DFT results

## RhSbS [Pca2_1, No. 29], 600 K
r2SCAN results
lattice thermal conductivity (a): 8.8 W/(m K)
lattice thermal conductivity (b): 8.1 W/(m K)
lattice thermal conductivity (c): 9.8 W/(m K)

## SrCaTeSe [R3m], at 600 K
r2SCAN+rVV10 results
lattice thermal conductivity: 2.6 W/(m K)
isotopically pure lattice thermal conductivity: 2.6 W/(m K)
lattice thermal conductivity in 100 nm grains: 2.1 W/(m K)
lattice thermal diffusivity: 2.0 mm²/s
isochoric heat capacity: 1.32 MJ/(m³ K)
heat capacity weighted anharmonic linewidth percent of frequency: 2.7

## Cu6TiMoSe8 [P-42m], at 300 K
r2SCAN results
lattice thermal conductivity: 5.2 W/(m K)
isotopically pure lattice thermal conductivity: 5.3 W/(m K)
lattice thermal conductivity in 100 nm grains: 2.7 W/(m K)
lattice thermal diffusivity: 2.9 mm²/s
isochoric heat capacity: 1.77 MJ/(m³ K)
heat capacity weighted anharmonic linewidth percent of frequency: 1.4

## diamond-cubic Ge [Fd-3m, No. 227], 600 K
r2SCAN results
lattice thermal conductivity: 29 W/(m K)
isotopically pure lattice thermal conductivity: 30 W/(m K)
lattice thermal conductivity in 100 nm grains: 13 W/(m K)
lattice thermal diffusivity: 16 mm²/s
isochoric heat capacity: 1.78 MJ/(m³ K)
heat capacity weighted anharmonic linewidth percent of frequency: 0.99

## NbGdO4 [P2/c, No. 13], 600 K
r2SCAN results
lattice thermal conductivity (a): 3.5 W/(m K)
lattice thermal conductivity (b): 3.0 W/(m K)
lattice thermal conductivity (c): 3.7 W/(m K)

## B8O [Cm, No. 8], 600 K
r2SCAN results
lattice thermal conductivity (a): 44 W/(m K)
lattice thermal conductivity (b): 38 W/(m K)
lattice thermal conductivity (c): 32 W/(m K)

## Zn2BaAs2 [P-3m1, No. 164], 300 K
r2SCAN results
lattice thermal conductivity (a): 4.6 W/(m K)
lattice thermal conductivity (b): 4.6 W/(m K)
lattice thermal conductivity (c): 3.1 W/(m K)

## β-HfNBr [R-3m, No. 166], 300 K
r2SCAN+rVV10 results
lattice thermal conductivity (a): 20 W/(m K)
lattice thermal conductivity (b): 20 W/(m K)
lattice thermal conductivity (c): 1.6 W/(m K)

## zircon-type LuPO4, 300 K
r2SCAN results
lattice thermal conductivity: 16 W/(m K)
isotopically pure lattice thermal conductivity: 16 W/(m K)
lattice thermal conductivity in 100 nm grains: 8.4 W/(m K)
lattice thermal diffusivity: 6.5 mm²/s
isochoric heat capacity: 2.39 MJ/(m³ K)
heat capacity weighted anharmonic linewidth percent of frequency: 1.1
measured: thermal conductivity = 11.97 W/(m K) (polycrystal, 98% dense, 293 K, from thermal diffusivity and specific heat)

## MgMnO2 [R-3m], at 300 K
r2SCAN+U results
lattice thermal conductivity (a): 15 W/(m K)
lattice thermal conductivity (b): 15 W/(m K)
lattice thermal conductivity (c): 13 W/(m K)

## rock-salt YN [Fm-3m, No. 225], 300 K
r2SCAN results
lattice thermal conductivity: 21 W/(m K)
isotopically pure lattice thermal conductivity: 21 W/(m K)
lattice thermal conductivity in 100 nm grains: 13 W/(m K)
lattice thermal diffusivity: 9.0 mm²/s
isochoric heat capacity: 2.35 MJ/(m³ K)
heat capacity weighted anharmonic linewidth percent of frequency: 1.8

## CrBON [Pmc2_1, No. 26], 600 K
r2SCAN results
lattice thermal conductivity: 11 W/(m K)
isotopically pure lattice thermal conductivity: 11 W/(m K)
lattice thermal conductivity in 100 nm grains: 9.5 W/(m K)
lattice thermal diffusivity: 2.6 mm²/s
isochoric heat capacity: 4.23 MJ/(m³ K)
heat capacity weighted anharmonic linewidth percent of frequency: 3.3

## ScGa2MoO6 [C2/c], at 600 K
r2SCAN+U results
lattice thermal conductivity (a): 7.4 W/(m K)
lattice thermal conductivity (b): 8.9 W/(m K)
lattice thermal conductivity (c): 12 W/(m K)

## Zn2P2S6 [R-3, No. 148], 300 K
r2SCAN+rVV10 results
lattice thermal conductivity: 1.5 W/(m K)
isotopically pure lattice thermal conductivity: 1.5 W/(m K)
lattice thermal conductivity in 100 nm grains: 1.1 W/(m K)
lattice thermal diffusivity: 0.80 mm²/s
isochoric heat capacity: 1.81 MJ/(m³ K)
heat capacity weighted anharmonic linewidth percent of frequency: 6.8

## Fe2MgO4 [Cmcm, No. 63], 300 K
r2SCAN+U results
lattice thermal conductivity (a): 5.9 W/(m K)
lattice thermal conductivity (b): 4.5 W/(m K)
lattice thermal conductivity (c): 4.5 W/(m K)

## ScSbS3 [P21/m], at 300 K
r2SCAN+rVV10 results
lattice thermal conductivity: 5.2 W/(m K)
isotopically pure lattice thermal conductivity: 5.2 W/(m K)
lattice thermal conductivity in 100 nm grains: 3.1 W/(m K)
lattice thermal diffusivity: 3.2 mm²/s
isochoric heat capacity: 1.64 MJ/(m³ K)
heat capacity weighted anharmonic linewidth percent of frequency: 1.7

## Mn5MgO8 [I-4m2, No. 119], 300 K
r2SCAN+U results
lattice thermal conductivity: 14 W/(m K)
isotopically pure lattice thermal conductivity: 14 W/(m K)
lattice thermal conductivity in 100 nm grains: 7.9 W/(m K)
lattice thermal diffusivity: 4.9 mm²/s
isochoric heat capacity: 2.83 MJ/(m³ K)
heat capacity weighted anharmonic linewidth percent of frequency: 1.3

## Pt2BaP3 [P2_1/c, No. 14], 600 K
r2SCAN results
lattice thermal conductivity: 1.4 W/(m K)
isotopically pure lattice thermal conductivity: 1.4 W/(m K)
lattice thermal conductivity in 100 nm grains: 1.1 W/(m K)
lattice thermal diffusivity: 0.78 mm²/s
isochoric heat capacity: 1.77 MJ/(m³ K)
heat capacity weighted anharmonic linewidth percent of frequency: 3.5

## NiCr2GeO6 [R3], at 600 K
r2SCAN+U results
lattice thermal conductivity (a): 10 W/(m K)
lattice thermal conductivity (b): 10 W/(m K)
lattice thermal conductivity (c): 10 W/(m K)

## AgGaSiS4 [I-4], at 600 K
r2SCAN results
lattice thermal conductivity: 1.3 W/(m K)
isotopically pure lattice thermal conductivity: 1.3 W/(m K)
lattice thermal conductivity in 100 nm grains: 0.94 W/(m K)
lattice thermal diffusivity: 0.73 mm²/s
isochoric heat capacity: 1.80 MJ/(m³ K)
heat capacity weighted anharmonic linewidth percent of frequency: 5.4

## Pb3TiO5 [P21], at 300 K
r2SCAN results
lattice thermal conductivity (a): 1.1 W/(m K)
lattice thermal conductivity (b): 0.88 W/(m K)
lattice thermal conductivity (c): 1.2 W/(m K)

## Ba6As3O [Cmc2_1, No. 36], 300 K
r2SCAN+rVV10 results
remark: metallic, and in good metals electrons carry most of the heat; the lattice part leaves out scattering by electrons, so may be too high
lattice thermal conductivity: 0.88 W/(m K)
isotopically pure lattice thermal conductivity: 0.88 W/(m K)
lattice thermal conductivity in 100 nm grains: 0.67 W/(m K)
lattice thermal diffusivity: 0.83 mm²/s
isochoric heat capacity: 1.06 MJ/(m³ K)
heat capacity weighted anharmonic linewidth percent of frequency: 3.0

## Y2BaSi2O7F2 [P-1, No. 2], 600 K
r2SCAN results
lattice thermal conductivity: 1.8 W/(m K)
isotopically pure lattice thermal conductivity: 1.8 W/(m K)
lattice thermal conductivity in 100 nm grains: 1.6 W/(m K)
lattice thermal diffusivity: 0.65 mm²/s
isochoric heat capacity: 2.80 MJ/(m³ K)
heat capacity weighted anharmonic linewidth percent of frequency: 4.2

## TiYSi2O7 [C2, No. 5], 600 K
r2SCAN+U results
lattice thermal conductivity (a): 4.4 W/(m K)
lattice thermal conductivity (b): 3.0 W/(m K)
lattice thermal conductivity (c): 3.9 W/(m K)